r2SCAN+rVV10 run on Hf(0001) [P63/mmc] with a NiSi2(111) [Fm-3m] overlayer finished: work of separation per unit area = 3.81 J m⁻², d_min (film–substrate) = 2.55 Å, work function difference (film minus the substrate) = -0.160 eV
AM05 run on CsCl-type CsI (Pm-3m) (remark: without LO-TO splitting) finished: highest-frequency Γ mode without LO–TO splitting = 46 cm-1 [observed: highest zone-centre phonon = 63.71 cm⁻¹ (measured phonon dispersion)]